Simulation summary

Au$_2$Se (P4/nmm) | r2SCAN+rVV10 | cell volume per atom: 24.0 A^3/atom
TiScY (I4mm) | SevenNet-l3i5 (machine-learned potential) | cell volume per atom: 24.0 A^3/atom
Ba5V1.25Co3.75O14 (C2/m), random alloy | r2SCAN+U (remark: The cell didn't keep the structure that is given, since the atoms of one kind of site moved 0.35 Å together, so its values are those of a distorted form) | cell volume per atom: 14.0 A^3/atom
Zr$_3$SSe$_5$ (P3m1), +1% (0001) biaxial strain | rVV10 | cell volume per atom: 25.9 A^3/atom
Cs2CuNbTe4 (Fddd) | DFT-r2SCAN | cell volume per atom: 40.8 A^3/atom
TiHf$_3$N$_4$ (R$\bar{3}$m) | DFT-r2SCAN | cell volume per atom: 11.1 A^3/atom
tetragonal perovskite ZrSrO$_3$ | DFT-HSE06 | cell volume per atom: 13.9 A^3/atom; vs lab value: ZrSrO3 (Pnma): volume 13.79 Å³/atom (diffraction)
tetragonal BaTiO3 (P4mm) | DFT-r2SCAN | cell volume per atom: 13.0 A^3/atom; vs lab value: volume 12.85 Å³/atom (diffraction)
AlIrSr (Pbcm) | DFT-r2SCAN | cell volume per atom: 22.2 A^3/atom
W$_3$CsTe$_3$ (P6$_3$/m) | r2SCAN+rVV10 | cell volume per atom: 29.3 A^3/atom
elpasolite (AlK$_2$NaF$_6$) | WC | cell volume per atom: 13.5 A^3/atom; vs lab value: volume 13.36 Å³/atom (diffraction)
In$_2$LaCa (P4/mmm) | DFT-r2SCAN | cell volume per atom: 30.0 A^3/atom